The first ionization energy is 652 kJ/mol for niobium (Nb), 684 kJ/mol for molybdenum (Mo), 687 kJ/mol for technetium (Tc), 710 kJ/mol for ruthenium (Ru), 720 kJ/mol for rhodium (Rh), 804 kJ/mol for palladium (Pd), 731 kJ/mol for silver (Ag), 868 kJ/mol for cadmium (Cd), 558 kJ/mol for indium (In) and 709 kJ/mol for tin (Sn).